| Crystal | Space group | Case | Functional | Result | experiment |
|---|---|---|---|---|---|
| cubic potassium calcium trifluoride | - | - | r²SCAN | lowest zone-center optical phonon frequency (negative if imaginary) -39.34 cm⁻¹ | - |
| gamma titanium monoaluminide | - | P = 4 GPa | GGA-PBEsol | lowest zone-center optical phonon frequency (negative if imaginary) 283.9 cm⁻¹; phonon-limited basal-plane resistivity at 300 K 15.55 μΩ-cm; ρ$_{ph}$(300 K) along c 28.83 μΩ-cm; λ$_{e}$-ph 0.431; electron mean free path λ (300 K) 5.361 nm | TiAl (phase not stated) at ambient pressure: resistivity 48.5 μΩ cm (fused sample) |
| TiNi$_{2}$Zn | Pmmm | - | optB88-vdW | lowest zone-center optical phonon frequency (negative if imaginary) 158.5 cm⁻¹ | - |
| ordered Ga$_{0.5}$Al$_{0.5}$N | P4/mmm | ε_[001] = -3%, uniaxial | LDA | lowest zone-center optical phonon frequency (negative if imaginary) 231.0 cm⁻¹ | - |
| hcp cadmium metal | - | P = 4 GPa | GGA-PBEsol | lowest zone-center optical phonon frequency (negative if imaginary) 50.58 cm⁻¹ | - |
| gallium(III) nitride (GaN) | - | +0.8% biaxial strain parallel to (11-20) | GGA-PBEsol | lowest zone-center optical phonon frequency (negative if imaginary) 135.7 cm⁻¹; ε$_{∞}$ (isotropic average) 5.924; static refractive index n(0) averaged over directions 2.434 | unstrained GaN (P63mc): refractive index 2.33; unstrained GaN (hexagonal, P63mc): electronic permittivity 5.35 (298 K) |
| Ru3Pt | P-6m2 | - | PET-OMAD-S (machine-learned potential) | lowest zone-center optical phonon frequency (negative if imaginary) 88.13 cm⁻¹ | - |
| hcp yttrium | - | under biaxial strain of +1.5% in the (0001) plane, other dimensions fixed | AM05 | lowest zone-center optical phonon frequency (negative if imaginary) 92.04 cm⁻¹ | - |
| RuNbN$_{2}$ | P-6m2 | - | PET-OMat-S (machine-learned potential) | lowest zone-center optical phonon frequency (negative if imaginary) -196.3 cm⁻¹ | - |
| AgCu2In | P-6m2 | - | GGA-PBEsol | lowest zone-center optical phonon frequency (negative if imaginary) 87.09 cm⁻¹ | - |
| ThHg$_{2}$ | P6$_{3}$/mmc | -3.6% biaxial strain parallel to (10-10) | r²SCAN | lowest zone-center optical phonon frequency (negative if imaginary) 58.87 cm⁻¹ | - |
| CoAgAl$_{2}$ | Fm-3m | - | GGA-PBEsol | lowest zone-center optical phonon frequency (negative if imaginary) 129.5 cm⁻¹; λ$_{e}$-ph 0.488; electron mean free path λ (300 K) 8.561 nm | - |
| Ti$_{3}$WAl$_{2}$C$_{2}$ | P3m1 | - | PET-MAD-S 1.6 (machine-learned potential) | lowest zone-center optical phonon frequency (negative if imaginary) 86.77 cm⁻¹ | - |
| Mg2Sb | Fm-3m | - | LDA | lowest zone-center optical phonon frequency (negative if imaginary) 172.2 cm⁻¹ | - |
| B2NP | P3m1 | +2% biaxial strain in the (11-20) plane, other dimensions held | PET-MAD-S 1.6 (machine-learned potential) | lowest zone-center optical phonon frequency (negative if imaginary) 305.1 cm⁻¹ | - |
| GaAlNP | P3m1 | - | PBE+D3(BJ) | lowest zone-center optical phonon frequency (negative if imaginary) 73.71 cm⁻¹ | - |
| diberyllium carbide (Be$_{2}$C) | Fm-3m | -1.5% biaxial strain parallel to (001) | GGA-PBEsol | lowest zone-center optical phonon frequency (negative if imaginary) 679.3 cm⁻¹; κ$_{l}$,avg (300 K) 130.2 W m-1 K-1; in-plane (⊥ c) lattice thermal conductivity at 300 K 130.2 W m-1 K-1; lattice thermal conductivity in the c direction at 300 K 130.0 W m-1 K-1; direction-averaged lattice contribution to the thermal conductivity at 300 K with every element isotopically pure 132.2 W m-1 K-1 | unstrained Be2C (CaF2 type, Fm-3m): thermal conductivity 21 W/(m K); unstrained Be2C (cubic, Fm-3m): thermal conductivity 21 W/(m K) (293 K) |
| fluorite-type platinum dialuminide | - | under biaxial strain of +4.5% in the (110) plane, other dimensions fixed | MEAM (force field) | lowest zone-center optical phonon frequency (negative if imaginary) 202.7 cm⁻¹ | - |
| GaAlBAs3 | P3m1 | +1% biaxial strain in the (11-20) plane | GGA-PBEsol | lowest zone-center optical phonon frequency (negative if imaginary) 59.46 cm⁻¹; κ$_{l}$,avg (300 K) 22.77 W m-1 K-1; in-plane (⊥ c) lattice thermal conductivity at 300 K 25.52 W m-1 K-1; lattice thermal conductivity in the c direction at 300 K 17.27 W m-1 K-1; direction-averaged lattice contribution to the thermal conductivity at 300 K with every element isotopically pure 23.11 W m-1 K-1 | - |
| YLuO3 | R3c | - | MACE-MPA-0 (machine-learned potential) | lowest zone-center optical phonon frequency (negative if imaginary) 123.5 cm⁻¹ | - |
| Li$_{2}$AuSn | F-43m | - | GGA-PBEsol | lowest zone-center optical phonon frequency (negative if imaginary) 116.3 cm⁻¹ | - |
| ordered GaP$_{0.5}$As$_{0.5}$ | P3m1 | - | GGA-PBE | lowest zone-center optical phonon frequency (negative if imaginary) 65.58 cm⁻¹ | - |
| Sb2Al2P3As | P3m1 | - | LDA | lowest zone-center optical phonon frequency (negative if imaginary) -43.23 cm⁻¹ | - |
| cubic strontium difluoride | Fm-3m | - | PET-OMat-S (machine-learned potential) | lowest zone-center optical phonon frequency (negative if imaginary) 199.3 cm⁻¹; κ$_{l}$,avg (300 K) 6.285 W m-1 K-1; direction-averaged lattice contribution to the thermal conductivity at 300 K with every element isotopically pure 6.293 W m-1 K-1 | thermal conductivity 8 W/(m K) (295 K) |
| Ba$_{2}$TiSnO$_{6}$ | Amm2 | in the Pb$_{2}$TiSnO$_{6}$ lattice | GGA-PBE | lowest zone-center optical phonon frequency (negative if imaginary) -186.9 cm⁻¹; ε$_{∞}$ (isotropic average) 5.180 | - |
| LiCdF$_{3}$ | Pm-3m | - | r²SCAN | lowest zone-center optical phonon frequency (negative if imaginary) -68.43 cm⁻¹; ε$_{∞}$ (isotropic average) 2.950; static refractive index n(0) averaged over directions 1.718; linear birefringence (e-ray index minus o-ray index) 0.000 | - |
| NiCuAl$_{3}$ | P3m1 | - | GGA-PBEsol | lowest zone-center optical phonon frequency (negative if imaginary) 166.5 cm⁻¹; phonon-limited basal-plane resistivity at 300 K 4.492 μΩ-cm; ρ$_{ph}$(300 K) along c 6.095 μΩ-cm; λ$_{e}$-ph 0.146; electron mean free path λ (300 K) 30.51 nm | - |
| SrAl2 | Fd-3m | on the lattice of LaAl2 | GGA-PBE | lowest zone-center optical phonon frequency (negative if imaginary) 137.4 cm⁻¹ | - |
| Hf$_{2}$Pd | I4/mmm | under biaxial strain of +1% in the (001) plane, other dimensions fixed | r²SCAN | lowest zone-center optical phonon frequency (negative if imaginary) 106.6 cm⁻¹ | - |
| In5P2As2Sb | I-4m2 | - | GGA-PBEsol | lowest zone-center optical phonon frequency (negative if imaginary) 34.77 cm⁻¹ | - |
| A15 V3Sn | Pm-3n | - | GGA-PBEsol | lowest zone-center optical phonon frequency (negative if imaginary) 92.13 cm⁻¹ | - |
| Hf$_{2}$Au | I4/mmm | - | GGA-PBE | lowest zone-center optical phonon frequency (negative if imaginary) 80.19 cm⁻¹ | - |